| Crystal | Symmetry | System | Functional | Result | measured |
|---|---|---|---|---|---|
| ClScTe | Cmcm | - | r²SCAN+rVV10 | formation energy -1.88 eV per atom | - |
| Cs2InO5Pa | Imma | - | DFT-r2SCAN | calculated band gap 2.58 eV | - |
| zinc-blende CdTe | F-43m | -1.2% biaxial strain in the (001) plane | DFT-r2SCAN | volume 34.7 Å³ per atom | unstrained CdTe (F-43m): volume 34.01 Å³/atom (diffraction) |
| O3-lithium cobalt oxide | - | biaxial ε∥ = +1.5%, (0001) plane | GW (G0W0@PBE) | calculated band gap 1.92 eV | - |
| boron sulfide (B2S3) | P6_3/m | - | r²SCAN+rVV10 | magnetic moment 0.00 μB per atom | - |
| Rb3CuSi4 | Ama2 | - | DFT-r2SCAN | formation energy -0.08 eV per atom | - |
| RbKSn2O3 | R-3m | - | DFT-HSE06 | calculated band gap 1.73 eV | - |
| corundum-type indium oxide | R-3c | - | WC | electron effective mass 0.15 electron masses | In2O3 (Ia-3): electron mass 0.3 m_e (crystalline) |
| Hf4MoN5 | R-3m | - | SCAN | calculated band gap 0.00 eV | - |
| L12 Ag3Mg | - | - | DFT-r2SCAN | density of states within about 0.2 eV of the Fermi level 0.269 states/eV per atom; mean Fermi velocity 13.47 10⁵ m/s; Drude plasma energy (mean over directions) 8.958 eV; resistivity times mean free path, ρλ (mean over directions) 8.522 10⁻¹⁶ Ω m² | - |
| RbSb2 | C2/m | - | r²SCAN+rVV10 | density 4.89 g/cm³; energy above competing phases -17 meV/atom; cohesive energy 2.54 eV/atom | - |
| rubidium cyanate (RbOCN) | R3m | - | DD-r²SCANH with spin-orbit coupling | calculated band gap 8.49 eV | - |